| compound | symmetry | case | experimental value | functional | remark | result |
|---|---|---|---|---|---|---|
| rhombohedral InBNAs | R3m | - | - | LAK | doubtful: it includes the strain energy of another functional's geometry | formation enthalpy 0.02 eV atom⁻¹ |
| rhombohedral BiInTe3 | R3m | - | - | r2SCAN+rVV10 | - | εs 57.4 |
| tetragonal Zr3Ir | I-42m | - | - | r2SCAN+rVV10 | - | formation enthalpy -0.56 eV atom⁻¹ |
| FeOCl-type zirconium chloronitride | - | (001)-oriented surface | - | r2SCAN+rVV10 | - | surface semilocal ionization energy 6.78 eV; surface electron affinity at the semilocal level 4.55 eV |
| hexagonal SnCu2Sb | P-6m2 | - | - | vdW-DF-cx | - | V/N 19.3 Å³/atom |
| tetragonal ZrTiGe | I4/mmm | (001)-oriented surface | - | PET-MAD | - | NH3 dissociation TS energy from a machine-learning potential on structures it optimized 0.43 eV; MLIP molecular adsorption energy of NH3 (MLIP-relaxed structures) -0.78 eV; E_ads(dissociated NH3, adjacent fragments, MLIP//MLIP) -0.74 eV |
| half-Heusler ScPtSb | F-43m | - | - | GGA-PBEsol | - | lowest zone-center optical phonon frequency (negative if imaginary) 157.9 cm-1; Tr(κL)/3 at 300 K 13.29 W/(m K); mean κ_lat of the monoisotopic crystal at T = 300 K 13.38 W/(m K) |
| orthorhombic Ta3WBC3 | Cmcm | - | - | r2SCAN+rVV10 | - | density 14.77 g cm⁻³; energy relative to competing phases -32 meV atom⁻¹; atomisation energy per atom 8.53 eV atom⁻¹; total density of states (TDOS) at EF 0.21 per eV per atom |
| monoclinic PtI3Cl | Cc | - | - | r²SCAN | - | net magnetization 0.00 Bohr magnetons per atom |
| HoBiThO2 | I4mm | temperature: 300 | - | r²SCAN | - | κL along the highest-κ direction at 300 K (r2SCAN, BTE) 6.16 W/(m K); mean κ_lat at 300 K with no phonon–isotope scattering (r2SCAN phonon BTE) 5.20 W/(m K); r2SCAN BTE 4ph share of heat-carrying phonon scattering at T = 300 K 8 %; thermal-conductivity-weighted median phonon mean free path at 300 K from r2SCAN BTE calculations 19.5 nm |
| alpha-stannous sulfide | - | - | a = 3.98, b = 4.33, c = 11.18 Å (orthorhombic layered, on the paper's own axes) | rev-vdW-DF2 | - | cell length a 11.34 Å; unit-cell edge length b 4.025 Å; c 4.318 Å |
| LuAgSi | P-62m | - | - | r²SCAN | - | V/N 18.9 Å³/atom |
| LiBr | Fm-3m | on the lattice of LiCl | unstrained LiBr (NaCl structure, Fm-3m): band gap 7.6 eV | HSE06@PBE | - | calculated lowest direct band-gap energy E_dir 7.317 eV |
| wurtzite GaP | P63mc | - | GaP (zincblende, F-43m): formation enthalpy -102.5 kJ/mol (300 K) | r²SCAN | - | formation enthalpy -0.52 eV atom⁻¹ |
| cubic CsRb2As | Fm-3m | - | - | r2SCAN+rVV10 | - | V/N 37.7 Å³/atom |
| tetragonal Sr2VWO6 | I4/m | - | - | r2SCAN+rVV10 | - | V/N 12.2 Å³/atom |
| orthorhombic cadmium monochloride | Immm | - | - | r2SCAN+rVV10 | - | formation enthalpy -1.00 eV atom⁻¹ |
| layered LiRhO2 | R-3m | - | - | GGA-PBE | - | formation enthalpy -1.17 eV atom⁻¹ |
| trigonal CaGaGeH | P3m1 | - | - | GGA-PBEsol | doubtful: the gap is so narrow that the bands may be inverted | conduction-band effective mass 0.22 m₀ |
| cubic CsAgPdCl6 | F-43m | - | - | HSE | - | calculated smallest valence-to-conduction band separation at the same k-point 1.15 eV |
| ScTiAl6 | P4/mmm | - | - | GGA-PBEsol | - | density 3.29 g cm⁻³; total density of states (TDOS) at EF 0.36 per eV per atom |
| ZrTiNi6 | R-3m | - | - | r²SCAN | - | V/N 12.1 Å³/atom |
| cubic Na2Au6In5 | Pm-3 | - | - | r²SCAN | - | density 11.00 g cm⁻³; energy relative to competing phases 2 meV atom⁻¹; atomisation energy per atom 3.01 eV atom⁻¹; total density of states (TDOS) at EF 0.26 per eV per atom |
| cubic beryllium tungstate | F-43m | - | - | GGA-PBEsol | - | compression modulus 87 GPa |
| Y3ScCu4 | Im-3m | +1% biaxial strain in the (111) plane | - | GGA-PBE | - | near-Fermi-level density of states (DOS, window half-width ≈ 0.2 eV) 0.666 states/eV per atom; E_strain 1.733 meV atom⁻¹; direction-averaged in-plane stress σip (positive for tension) 1.343 GPa |
| rhombohedral PdCrCl6 | R3 | - | - | r2SCAN+U | - | density 3.20 g cm⁻³ |
| LaBiTe3 | R-3m | - | - | r2SCAN+rVV10 | - | V/N 37.3 Å³/atom |
| hexagonal ZrMoN2 | P-6m2 | - | - | r²SCAN | - | lowest zone-center optical phonon frequency (negative if imaginary) 130.3 cm-1; ρab (phonon-limited, 300 K) 64.23 uOhm cm; phonon resistivity ρph parallel to c at T = 300 K 105.3 uOhm cm; dimensionless electron–phonon coupling λel-ph 0.549; electron mean free path λ (300 K) 3.001 nm |
| rhombohedral Tl4SnTe3 | R-3m | - | Tl4SnTe3 (I4/mcm): volume 31.84 Å³/atom (diffraction) | r2SCAN+rVV10 | - | V/N 34.8 Å³/atom |
| tetragonal lithium calcium germanate | I-42m | (001) in-plane biaxial strain of +4.5% | unstrained Li2CaGeO4 (I-42m): volume 10.89 Å³/atom (diffraction) | PBEsol+D3 | - | V/N 11.2 Å³/atom |
| monoclinic SbBO3 | P21/c | - | - | PBEsol, of the electrons alone, at long wavelengths | - | real part of the refractive index 1.953; refractive index anisotropy (Δn) 0.336 |
| orthorhombic TlCa2BiS4 | Cmmm | - | - | r2SCAN+rVV10 | - | density 5.21 g cm⁻³; energy relative to competing phases 32 meV atom⁻¹; atomisation energy per atom 4.17 eV atom⁻¹ |